Compound  Space group  System  Functional  Remark  Result  experiment
YPdZn  Cmcm  -  r2SCAN  -  CIELAB lightness L* 81; CIE 1976 a* coordinate -1; b* 17; metric chroma C*ab 17  -
Rb2CeS2Cl2  I4/mmm  -  r²SCAN+rVV10  -  nearest-neighbour Ce–S distance 2.64 Å; nearest-neighbour Ce–Cl distance 2.75 Å; nearest-neighbour Rb–Cl distance 3.24 Å  -
DyNiIn2  Cmcm  -  r2SCAN  -  5d orbital population per Dy atom (occupied states) 2.2; centre of gravity of the occupied Dy 5d states with respect to the Fermi energy -2.25 eV; 3d orbital population per Ni atom (occupied states) 8.9; centre of gravity of the occupied Ni 3d states with respect to the Fermi energy -1.71 eV; 5s orbital population per In atom (occupied states) 1.1; centre of gravity of the occupied In 5s states with respect to the Fermi energy -6.04 eV  -
BaAgAuGe2  I-4m2  -  r2SCAN  -  formation energy per atom -0.45 eV per atom  -
melt-quenched amorphous 64.1SiO2-25.4SrO-10.5B2O3 (mol%)  -  -  r²SCAN+rVV10  a learned potential made the glass  mean bond length 1.929 Å; formation energy relative to the pure elements -2.986 eV per atom  -
ZrSi63  P-43m  no spin  r2SCAN  -  computed bandgap 0.75 eV  -
SbBr3  P-1  P = 2 GPa  rVV10  without LO-TO splitting  highest-frequency Γ mode without LO–TO splitting 191 cm^-1  -
Ga2S3  Cmc21  -  r²SCAN+rVV10  -  E above hull 65 meV per atom; cohesive energy per atom 3.81 eV per atom; theoretical density 3.91 g/cm³  Ga2S3 (Cc): cohesive energy 3.92 eV per atom (heats of formation); Ga2S3 (β): density 3.63 g/cm³ (300 K)
Mg2Sn2AsP3  C2  negative charge carriers (e⁻)  r²SCAN+SOC  -  max. power factor/τ (T = 300 K) 22 ×10¹⁰ W/(m K² s); max. power factor/τ (T = 600 K) 64 ×10¹⁰ W/(m K² s); max. power factor/τ (T = 900 K) 98 ×10¹⁰ W/(m K² s)  -
scheelite-type ZrGeO4  -  under biaxial strain of +4.5% in the (001) plane, other dimensions fixed  HSE06  -  computed bandgap 5.02 eV  -
ScNi2Sb  P63/mmc  -  r2SCAN  -  C_abs/V of a small sphere in water (400–700 nm) 15 μm²/μm³; C_abs/V of a small sphere in water (700–1350 nm) 6.1 μm²/μm³  -
Co4PtRh3  R3m  P = 10 GPa  BEEF-vdW  -  density of states N(E) averaged over approximately EF ± 0.2 eV 1.233 states/eV per atom; DOS spin polarization near EF -21.99 %; largest local magnetic moment (spin contribution) 1.793 μ_B  -
a-Hf0.8Ca0.2O1.8/4H-SiC  -  -  r2SCAN  a learned potential made the glass  gate dielectric density 7.705 g/cm³; insulator's high-frequency relative permittivity ε∞ 3.815  -
defect spinel Zn2Ti3O8(110) slab  -  top layer a half-occupied layer of Ti2O4, then 2 O  r2SCAN  -  ESS − EV (filled surface states) 0.18 eV; isotropic surface stress f (tensile positive) -0.8 N/m  -
ordered Zr0.25Ti0.75Se2  -  neutral Zr_Ti in a sheet, supercell of 36 atoms  HSE06  doubtful  computed largest Eg near the Fermi energy 0.397 eV  -
ordered Hf2.5Ti1.5W3  Pm  -  HSE12s  -  density of states N(E) averaged over approximately EF ± 0.4 eV 0.900 states/eV per atom  -
Tl3Tm2BiTe6  C2/m  -  r²SCAN+rVV10  -  mean atomic volume 33.9 A^3/atom  -
tetragonal Mo3B2(100) on a rhombohedral Bi(01-12) substrate  -  -  r²SCAN+rVV10  -  work of interfacial separation 2.52 J m-2; minimum distance across the interface d_min 2.54 Å; contact potential difference Φ(Mo3B2) − Φ(Bi) -0.30 eV  -
GdV  P-3m1  -  r2SCAN  the magnetic order is undecided  largest atom-resolved magnetic moment 7.58 μ_B; saturation magnetization 1.85 T; magnitude of the spin polarisation of the Fermi-level density of states 5 %; ferromagnetic stabilization energy relative to the lowest competing magnetic order 1 meV per magnetic atom  -
V2Ni9Zn  P4/mmm  -  r2SCAN  -  mean Bader charge on vanadium atoms 1.16 e; mean Bader charge on nickel atoms -0.29 e; mean Bader charge on zinc atoms 0.31 e  -
NdBiO2Cl2  P4/nmm  -  HSE06  4f levels left out  computed bandgap 3.73 eV  -
B19 WIr  Pmma  -  r2SCAN  -  a-axis lattice constant 4.462 Å; lattice constant b 2.772 Å; cell parameter along the c axis 4.835 Å; theoretical density 20.88 g/cm³; mean nearest-neighbour (NN) spacing 2.726 Å; average distance between Ir and its 12 nearest neighbours 2.768 Å  a = 4.452, b = 2.76, c = 4.811 Å (on the paper's own axes)
ZnGa2SnN4  I-4  -  r2SCAN  -  hole effective mass (harmonic mean over directions) 0.366 m₀  -
Ti5Al  Cmmm  -  HISS  -  computed bandgap 0.00 eV  -
rhombohedral Ba3As2O8(0001)/cubic AlAs(110) interface  -  -  r²SCAN+rVV10 with HSE06 band edges  -  Ev(Ba3As2O8) - Ev(AlAs) -0.225 eV; Ec(Ba3As2O8) - Ec(AlAs) 4.06 eV  -
ZnGaAlTe2Se2  P1  -  r²SCAN+rVV10  -  ratio of bulk to shear moduli (K/G) 1.67; longitudinal sound velocity vL 3.83 km/s; S-wave velocity VS 2.21 km/s; mean acoustic wave velocity 2.45 km/s; Debye temperature θD 243 K; κ_min 0.51 W m⁻¹ K⁻¹  -
Sr2CoTaO6  Fm-3m  F_O  r²SCAN with HSE06 band edges  -  number of unpaired electrons in the +1 charge state 0.00; number of unpaired electrons in the 0 charge state 1  -
NaBeAs  P-6m2  -  PET-OMat-S+D3(BJ) (machine-learned potential)  -  incompressibility 49 GPa  -
FeScF6  Fm-3m  -  r²SCAN+U  -  mean atomic volume 15.4 A^3/atom  -
crystalline Ti3ZrC4 gate electrode on a-HfO2, with 2 O/nm² at the interface  -  -  r²SCAN with HSE06 band edges  a learned potential made the glass; doubtful  p-SBH 4.366 eV  -
melt-quenched amorphous 42.9La2O3-49.6TiO2-7.5Al2O3 (mol%)  -  -  r²SCAN with HSE06's shift  a learned potential made the glass  computed Tauc gap 4.734 eV; index of refraction (n) for 633 nm light 2.080  -
Sr2BiRuO6  P21/c  -  r2SCAN  -  Weiss constant θ -150 K  -